Computed values

[DFT (LDA)] potassium pentafluoroaluminate (#123): cell volume per atom = 15 Å^3/atom; vs lab value: volume = 16.45 Å³/atom (diffraction)
[DFT-r2SCAN] BaMnS₃ (barium manganese sulfide) (#15): effective mass of holes in the b direction = 0.82 m0, valence-band hole effective mass at an angle of 12° to a = 1.1 m0, hole effective mass at 12° from the c* axis = 2.9 m0
[DFT-r2SCAN] Sc₅As₃ (scandium arsenide) (#193): ΘCW = 164 K
[DFT-r2SCAN] W₂Re₁₀C₇ (tungsten rhenium carbide) (#187): calculated band gap = 0.0 eV
[PET-MAD-S 1.6 (machine-learned potential)] LuCuSe₂ (lutetium copper selenide) (#166): frequency of the lowest Γ-point optical mode (negative values denote imaginary frequencies) = 46.97 cm⁻¹
[DFT-r2SCAN] Zn-In compound Zn₁₁In (#141): zz component of the In electric-field-gradient tensor in its principal axis system = -4.57 ×10²¹ V/m², EFG asymmetry (In) = 0.00, modulus of the indium nuclear quadrupole coupling e²Qq/h = 85.3 MHz, highest zero-field quadrupole resonance frequency of the In nuclei = 14.2 MHz
[r²SCAN+rVV10] TaIr₃ (111) on a rhombohedral Al₂O₃ (0001) substrate (remark: this method failed a lab check: work of separation): W_sep = 1.97 J/m2
[DFT-r2SCAN] Th3P4-type La₃Te₄: phonon energy ħω below which 50% of the resistivity ρ(77 K) arises = 7.8 meV
[r²SCAN+rVV10] La6BiS4 (Cmcm): number of 6p electrons per bismuth atom in filled states = 3.6, EF-referenced center of mass of the occupied Bi 6p partial DOS = -2.56 eV, number of 3p electrons per sulfur atom in filled states = 4.4, EF-referenced center of mass of the occupied S 3p partial DOS = -4.63 eV
[DFT-HSE06] monoclinic ZrO2 (P21/c), Al on Zr's site next to Ge on Zr's site (remark: the host may rearrange around Al_Zr–Ge_Zr(+1); the host may rearrange around Al_Zr–Ge_Zr(+2)): (2+/1+) charge transition level above the VBM = 0.40 eV, (2+/1+) charge transition level below the CBM = 4.81 eV
[r²SCAN with HSE06 band edges] barium hexafluorohafnate (#67), S dopant on a F site, 8m position, fractional coordinates 0, 0.07, 0.16, growth conditions minimizing the defect's E_f (remark: further charges may be stable): defect formation energy at the valence band maximum (q = +3) = -8.47 eV, defect formation energy at the valence band maximum (q = +2) = -4.89 eV, defect formation energy at the valence band maximum (q = +1) = -1.46 eV, defect formation energy at the valence band maximum (q = 0) = 2.62 eV, defect formation energy at the valence band maximum (q = -1) = 7.24 eV
[DFT-HSE06] BaCu₂SnSeS₃ (#1), (010) facet, a half-occupied layer of Ba termination above S, from the bulk band edges: CBM depth below vacuum = 2.1 eV
[DFT-r2SCAN] U₃Co₂Ge₇ (uranium cobalt germanide) (#65): max. atomic moment = 2.40 μ_B, magnetic polarization J = 0.00 T, spin polarization ratio at the Fermi energy (absolute value) = 0.00 %, energy gain of the FM state over the most stable alternative spin configuration = -45 meV per magnetic atom
[MACE-MPA-0+D3(BJ) (machine-learned potential)] In3Ga3SeS2Te3 (P1): frequency of the lowest Γ-point optical mode (negative values denote imaginary frequencies) = 43.41 cm⁻¹
[DFT-HSE06] Ag2Cr2GeS6 (C2/m): calculated lowest direct bandgap = 2.28 eV
[DFT-r2SCAN] SrBi₆O₄(PO₄)₄ (#2): band gap pressure coefficient = 57.9 meV/GPa, calculated volumetric deformation potential of the energy gap = -3.88 eV, bulk modulus under hydrostatic loading = 67.1 GPa
[r²SCAN+rVV10] Cs2Ag2PaSe4 (C2/m): density of states effective mass for electrons = 5.5 m0, NC (300 K) = 3.2e+20 per cm³, gap to the next-higher conduction band in the same spin channel = 0.11 eV, effective hole mass for density of states calculations = 21 m0, effective density of states for holes at T = 300 K = 2.4e+21 per cm³, spacing between the uppermost valence band and the next one of like spin = 0.83 eV
[DFT-r2SCAN] Ti2Ag (I4/mmm): small-sphere absorption in water over the 400–700 nm range = 14 μm²/μm³, small-sphere absorption in water over the 700–1350 nm range = 3.8 μm²/μm³
[HSE06 with spin–orbit coupling] Cd₂Ge₂As₃P (#5), holes: thermopower S with 1e+18 carriers/cm³ at 600 K = 501 μV K⁻¹, thermopower S with 1e+19 carriers/cm³ at 600 K = 314 μV K⁻¹, thermopower S with 1e+20 carriers/cm³ at 600 K = 170 μV K⁻¹, thermopower S with 1e+21 carriers/cm³ at 600 K = 76 μV K⁻¹
[DFT-r2SCAN] Sc-Au-Al compound ScAuAl (#62): calculated band gap = 0.0 eV
[DFT-r2SCAN] ZrTi₂Ni₄P₄ (zirconium titanium nickel phosphide) (#6): E_f = -1.0 eV/atom
[optB88-vdW] CsRbN₃I (#90): cell volume per atom = 28 Å^3/atom
[DFT-r2SCAN] Ir₃Si (iridium silicide) (#140): DOS at EF = 0.58 per eV per atom
[DFT-HSE06] KTl2BiCl6 (R3): calculated lowest direct bandgap = 4.48 eV, calculated electronic band gap Eg with SOC included = 3.71 eV, calculated min. direct gap (incl. SOC) = 3.72 eV